DFT results

[r2SCAN meta-GGA] Ga3Au4Ag2 (Cmce): electric field gradient Vzz at Ag = -3.88 ×10²¹ V/m², silver electric field gradient (EFG) asymmetry parameter = 0.08
[r2SCAN with hybrid band edges] amorphous BaTiO3 on GaN (remark: a learned potential made the glass; this method failed a lab check: barrier for electrons): electron injection barrier = 1.90 eV
[HSE06 + SOC] PtZn2O4 (P4_322), holes: 300 K Seebeck coefficient when doped to 1e+18 carriers per cubic centimeter = 665 uV/K, 300 K Seebeck coefficient when doped to 1e+19 carriers per cubic centimeter = 467 uV/K, 300 K Seebeck coefficient when doped to 1e+20 carriers per cubic centimeter = 274 uV/K, 300 K Seebeck coefficient when doped to 1e+21 carriers per cubic centimeter = 114 uV/K
[r2SCAN meta-GGA] SnMnCu2Se2S2 (C2), at 300 K: phonon frequency at which cumulative κ_lat reaches 50% of the total = 29 cm^-1, phonon frequency at which cumulative κ_lat reaches 90% of the total = 61 cm^-1
[r2SCAN meta-GGA] Al3Na4Si3O12Cl (P-43n): electric field gradient Vzz at Na = -0.032 ×10²¹ V/m², sodium electric field gradient (EFG) asymmetry parameter = 0.00, magnitude of e²qQ/h at the Na site = 0.082 MHz, highest Na NQR frequency = 0.041 MHz, electric field gradient Vzz at Al = -0.30 ×10²¹ V/m², aluminum electric field gradient (EFG) asymmetry parameter = 0.00
[sX-LDA] Zn5SSe4 (R3m): computed Eg (direct) = 2.300 eV [expt.: ZnS0.2Se0.8 (P63mc): band gap 2.84 eV (nanostructure, UV-vis absorption edge)]
[r2SCAN meta-GGA] Pt2AuB (R-3m): worst-axis ρ0λ = 33.1 ×10⁻¹⁶ Ω m²
[r2SCAN+U] ULi2KCl6 (C2/c): hull distance = 68 meV atom⁻¹, calculated density = 2.68 g/cm^3